DFT (r2SCAN) gives AgPd₃Te (space group #11) an average QTAIM charge of Pd of -0.14 e, an average QTAIM charge of Ag of 0.16 e and an average QTAIM charge of Te of 0.27 e.
r2SCAN+U predicts that MnTi₃Sn₂P₆O₂₄ (space group #146) has a 5p orbital population per Sn atom (occupied states) of 0.9, a VBM-referenced center of mass of the occupied Sn 5p partial DOS of -4.00 eV, a 3p orbital population per P atom (occupied states) of 1.0, a VBM-referenced center of mass of the occupied P 3p partial DOS of -6.46 eV, a 2p orbital population per O atom (occupied states) of 5.0 and a VBM-referenced center of mass of the occupied O 2p partial DOS of -4.25 eV.
HSE06+SOC predicts that Ag2CdSiTeS3 (space group Cm) has an undoped thermopower at 900 K with ∇T along the direction of best electrical conduction of -216 uV/K, an intrinsic Seebeck coefficient along the second most conductive axis at 900 K of -737 uV/K and a Seebeck coeff. (intrinsic, 3rd most conductive direction, 900 K) of -692 uV/K.
DFT (r2SCAN) gives Cs2Sb2O5 (space group P1) an effective mass of electrons at an angle of 9° to [11̄0] of 1.1 m_e, an effective mass of electrons at an angle of 16° to [101] of 1.5 m_e and an effective mass of electrons at an angle of 21° to [011̄] of 2.8 m_e.
r2SCAN+rVV10 predicts that ZrCe₂Ba₃As₆ (space group #12) has an E_above_hull of 22 meV atom⁻¹, a cohesive energy of the solid of 4.74 eV per atom and a density of 5.82 g/cc.
hybrid DFT (HSE06) gives FeKAsF₆ (space group #5) a computed E_g^dir of 4.14 eV.
DFT (r2SCAN) gives Fe3Ni12Si (space group P4/mmm) a net spin moment of 1.05 Bohr magnetons per atom.
DFT (r2SCAN) gives TiFe3Al2 (space group P4/mmm) a shortest Fe–Al bond length of 2.47 Å and a shortest Ti–Fe bond length of 2.52 Å.
DFT (r2SCAN) predicts that ScCuO (space group #147) has a formation enthalpy of -2.12 eV per atom.
hybrid DFT (HSE06) predicts that AlCrF₆ (space group #225) has a computed band gap E_g of 5.26 eV.
r2SCAN+rVV10 shifted to the HSE06 gap predicts that Rb₃Ge₂Cl₇ (space group #139) has a computed excess of the optical onset over the energy gap of 0.00 eV, a photon energy at which the direct absorption coefficient reaches 10 μm⁻¹ of 2.53 eV, an optical absorption coefficient for vertical transitions at a wavelength of 589 nm of 6.8 per μm and a limiting efficiency of a 0.5-micrometre-thick solar cell based on the direct absorption spectrum of 28.6 %.
hybrid DFT (HSE06) gives Li2TlHgF8 (space group I-4m2) a computed band gap E_g of 1.81 eV.
MS1 predicts that CdAuAgMgCa (space group #20) has a formation enthalpy of -0.46 eV per atom.
DFT (r2SCAN) gives Ti3SiO (space group Cmcm) a phonon contribution to the Helmholtz free energy (T = 50 K) of 57 meV atom⁻¹, a phonon contribution to the Helmholtz free energy (T = 100 K) of 56 meV atom⁻¹, a phonon contribution to the Helmholtz free energy (T = 200 K) of 49 meV atom⁻¹, a phonon contribution to the Helmholtz free energy (T = 298 K) of 33 meV atom⁻¹, a phonon contribution to the Helmholtz free energy (T = 600 K) of -54 meV atom⁻¹ and a phonon contribution to the Helmholtz free energy (T = 1000 K) of -226 meV atom⁻¹.
DFT (r2SCAN) gives a neutral Ba vacancy in Ba2AgZn4Ga3 (space group P-4m2) (Ba-rich) an energy of formation with atoms fixed at their unrelaxed positions of 3.48 eV and a change in total magnetic moment of 0.0 μ_B.
vdW-DF2 predicts that RaSr2Se3 (space group P-3m1) has a hole effective mass m_h* harmonically averaged over directions of 0.520 m_e, a shear modulus (VRH average) of 23.20 GPa, an aggregate Young's modulus Y (VRH) of 57.43 GPa, a single-crystal elastic constant C11 of 64.63 GPa and a single-crystal elastic constant C12 of 19.37 GPa.
r2SCAN with HSE06 band edges gives a Sc-on-Mo antisite (Sc_{Mo}) in scandium molybdate (Sc₂Mo₃O₁₂) (space group #60) (8d site (0.14, 0.4, 0.38), growth conditions most favorable to the defect) a midgap formation energy of 5.88 eV.
r2SCAN with HSE06 band edges predicts that substitutional F on the S site (F_{S}) in CdCu₂GeSe₂S₂ (space group #42) has a (1+/1-) thermodynamic transition level above the valence band edge of 0.97 eV and a (1+/1-) thermodynamic transition level below the conduction band edge of 0.25 eV.
DFT (r2SCAN) predicts that PtNiBr₆ (space group #148) (remark: not the ground state) has a maximum local spin moment of 1.472 μ_B.
hybrid DFT (HSE06) gives zinc hydroxide (Zn(OH)₂) (space group #19) a computed band gap E_g of 4.99 eV.
r2SCAN+rVV10 gives the silicon carbide (101̄0) (4H structure)/titanium(0001) interface (remark: this method failed its lab check) an ideal work of separation of 4.34 J/m², a work of adhesion W_ad (at most 2γ_metal) of 4.34 J/m² and a Young contact angle θ_Y of 37 deg.
r2SCAN+rVV10 gives H₅BNCl (space group #36) a formation enthalpy of -0.55 eV per atom.
DFT (r2SCAN) predicts that Hf3TaRu2 (space group P4/mmm) has a V/N of 17.9 Å³/atom.
DFT (r2SCAN) gives lithium cyanamide (Li₂CN₂) (space group #139) (biaxial ε_∥ = +1%, (001) plane) a V/N of 11.8 Å³/atom. In experiments on unstrained Li2CN2 (I4/mmm), the volume is 11.78 Å³/atom (diffraction).